{"formula": "NiBa2Te4O10Cl2", "sg": "P-1", "case": "substitutional nitrogen impurity at the oxygen site (site 5 of 5), 1 in 20", "xc": "r²SCAN+rVV10", "net μ_spin per cell [μB]": 3, "highest spin moment of any atom [μB]": 1.627}
{"formula": "Pd7GaGe2", "sg": "I4/mmm", "xc": "r2SCAN", "L*": 82, "color coordinate a*": 1, "yellowness (b*)": 6, "CIELAB chroma C*": 6}
{"formula": "tetragonal YOF", "case": "+3% shear strain between [110] and [001]", "observed": "unstrained YOF (tetragonal, P4/nmm): refractive index 1.728 (at 589 nm, middle principal value)", "xc": "HSE06+BSE", "lowest direct exciton binding energy [eV]": 0.999, "energy of the first bright exciton [eV]": 6.124, "refractive index n at 589 nm with electron-hole interaction": 1.894}
{"formula": "amorphous In56Si26Ga10W8 oxide", "xc": "r²SCAN with HSE06's shift", "remark": "a learned potential made the glass", "calculated E_g (Tauc) [eV]": 3.589, "index of refraction (n) for 633 nm light": 1.878}
{"formula": "CaY5Ag4", "sg": "P4/mmm", "xc": "r2SCAN", "average volume per atom [Å3/atom]": 26.7}
{"formula": "PtNaPS4", "sg": "I4/mcm", "xc": "r2SCAN", "formation energy per atom [eV per atom]": -0.67}
{"formula": "La3Li4Ge4", "sg": "Immm", "observed": "volume 21.33 Å³/atom (200 K, diffraction)", "xc": "r2SCAN", "average volume per atom [Å3/atom]": 21.5}
{"formula": "AgPd2Mg5", "sg": "Pbam", "xc": "r2SCAN", "N_4d(E_F) of Pd in states/(eV·Pd atom)": 0.13, "N_4d(E_F) of Ag in states/(eV·Ag atom)": 0.031}
{"formula": "La4PSe2S", "sg": "P2/m", "xc": "r²SCAN+rVV10", "remark": "metallic, and in good metals electrons carry most of the heat", "Pugh ratio (K/G)": 1.84, "compressional wave velocity [km s⁻¹]": 4.78, "speed of sound (transverse waves) [km s⁻¹]": 2.68, "Debye sound velocity v_D [km s⁻¹]": 2.98, "Θ_D [K]": 295, "κ_L,min [W/(m K)]": 0.62}
{"formula": "Pt6Ga5Al", "sg": "P-62m", "xc": "r2SCAN", "formation energy per atom [eV per atom]": -0.75}
{"formula": "Ga4Cu2NiSr", "sg": "R-3m", "xc": "r2SCAN", "interband ε_2 at 0.5 eV": 38, "interband ε_2 at 0.75 eV": 28, "interband ε_2 at 1 eV": 28, "interband ε_2 at 1.25 eV": 20, "interband ε_2 at 1.5 eV": 15, "interband ε_2 at 2 eV": 11}
{"formula": "IrNi6Mn", "sg": "P4/mmm", "xc": "r2SCAN", "plasma frequency [eV]": 5.48, "square root of the mean-square Fermi velocity [×10⁵ m/s]": 3.72, "λ × ρ_0 [×10⁻¹⁶ Ω m²]": 8.86, "minimum unscreened plasma frequency [eV]": 5.47, "ω_p,max [eV]": 5.48, "ρλ along the most favorable axis [×10⁻¹⁶ Ω m²]": 8.31}
{"formula": "InAuSr4", "sg": "C2/c", "xc": "r2SCAN", "average Bader volume of Sr [Å3]": 28.7, "average Bader volume of Au [Å3]": 51.4, "average Bader volume of In [Å3]": 73.9}
{"formula": "BaMo2O5(SeO3)2", "sg": "Cmc21", "xc": "r2SCAN", "linear pressure coefficient of E_g [meV/GPa]": -13.2, "calculated derivative of the band gap with respect to ln V [eV]": 0.64, "calculated rate of change of the minimum vertical gap with the natural logarithm of volume [eV]": 0.49, "bulk modulus −V(∂P/∂V) [GPa]": 48.1}
{"formula": "ZnSn2Sb2", "sg": "P3m1", "xc": "PBEsol", "average volume per atom [Å3/atom]": 26.8}
{"formula": "ZrHf4S6Se4", "sg": "P3m1", "case": "at 1 GPa", "xc": "HLE16", "calculated direct gap E_g,dir [eV]": 1.380}
{"formula": "PdRhTa", "sg": "I4mm", "xc": "r2SCAN", "electric field gradient V_zz at Pd [×10²¹ V/m²]": -9.33, "η of the EFG at Pd": 0.00, "Pd quadrupolar coupling magnitude [MHz]": 149, "highest Pd NQR frequency [MHz]": 44.7}
{"formula": "BaLiP", "sg": "P63/mmc", "xc": "r²SCAN+rVV10", "barium 5p occupation number per atom": 6.0, "barycentre of the filled part of the Ba 5p band referenced to the valence band edge E_v [eV]": -12.90, "phosphorus 3p occupation number per atom": 4.9, "barycentre of the filled part of the P 3p band referenced to the valence band edge E_v [eV]": -1.06}
{"formula": "orthorhombic MgGeN2(010) on top of orthorhombic Bi2GeO5(100)", "xc": "r²SCAN+rVV10", "work of separation [J m⁻²]": 2.54, "closest atomic contact across the interface [angstrom]": 1.84, "interface dipole potential step ΔV [eV]": -0.920}
{"formula": "Ga2Pd3S2", "sg": "R-3m", "xc": "r2SCAN", "interband ε_2 at 0.5 eV": 96, "interband ε_2 at 0.75 eV": 42, "interband ε_2 at 1 eV": 22, "interband ε_2 at 1.25 eV": 20, "interband ε_2 at 1.5 eV": 15, "interband ε_2 at 2 eV": 9.6}
{"formula": "Ca3Ni4Ga2", "sg": "C2/m", "xc": "r2SCAN", "N_3d(E_F) of Ca in states/(eV·Ca atom)": 0.25, "N_3d(E_F) of Ni in states/(eV·Ni atom)": 0.50, "N_4s(E_F) of Ga in states/(eV·Ga atom)": 0.052, "N_4p(E_F) of Ga in states/(eV·Ga atom)": 0.66}
{"formula": "La4Sr3Se8", "sg": "C2/m", "xc": "r²SCAN+rVV10", "electronic DOS at the Fermi energy [per eV per atom]": 0.31}
{"formula": "MgTi3Fe4", "sg": "R-3m", "xc": "PBEsol", "compression modulus [GPa]": 174}
{"formula": "BiCa2H", "sg": "P4/nmm", "case": "at 300 K", "xc": "r2SCAN", "force from third-order IFCs as % of that from second-order IFCs at classical thermal displacements": 19, "percentage of the inverse lifetime of heat-carrying phonons due to four-phonon collisions": 7, "coherence contribution to lattice thermal conductivity in percent": 4}